DFT results

DFT-PBEsol gives the Co-Ru compound CoRu3 (space group No. 187) an electron-phonon coupling strength in the minority spin channel of 0.48 and a transport EPC parameter in the minority spin channel of 0.50.
DFT (r2SCAN) gives TmCoSi2 (space group Cmcm) a λ of 0.46, a Σλ_ν/λ for the three lowest phonon branches (ν = 1–3) of 20 %, a superconducting Tc without 4f moments of 0.83 K, a Tc (anisotropic gap, no 4f moments) of 0.94 K, a Tc (McMillan, no 4f moments) of 0.99 K and a critical temperature Tc from the Allen–Dynes formula with the 4f electrons treated as nonmagnetic of 1.0 K.
DFT (r2SCAN) predicts that scandium palladium silicide (ScPdSi) (space group No. 62) has a λ of 0.62, a Σλ_ν/λ for the three lowest phonon branches (ν = 1–3) of 29 %, a SC transition temperature (Tc) of 2.6 K, an anisotropic Tc of 2.8 K, a critical temperature Tc estimated with McMillan's equation of 2.9 K and an Allen–Dynes Tc of 3.0 K. Experiment gives ScPdSi (Pnma) a superconducting temperature of 1.7 K (by resistivity and heat capacity, on a polycrystal).
DFT-PBEsol predicts that Mn5Ga2Si (space group I4/mmm) has an electron-phonon coupling strength in the minority spin channel of 0.44 and a transport EPC parameter in the minority spin channel of 0.47.
DFT (r2SCAN) predicts that the Y-V-Ir compound Y2VIr3 (space group No. 166) has a λ of 0.32, a Σλ_ν/λ for the three lowest phonon branches (ν = 1–3) of 18 %, a SC transition temperature (Tc) of 0.00 K, an anisotropic Tc of 0.00 K, an electronic heat capacity coefficient renormalised by electron-phonon coupling of 10 mJ/(K² mol of formula units) and an electronic density of states N(EF) for both spin directions of 0.56 per eV per atom.
DFT (r2SCAN) predicts that lanthanum rhodium phosphide (LaRh2P2) (space group No. 129) has a λ of 0.48, a Σλ_ν/λ for the three lowest phonon branches (ν = 1–3) of 15 %, a SC transition temperature (Tc) of 1.2 K, an anisotropic Tc of 1.5 K, a critical temperature Tc estimated with McMillan's equation of 1.4 K and an Allen–Dynes Tc of 1.4 K.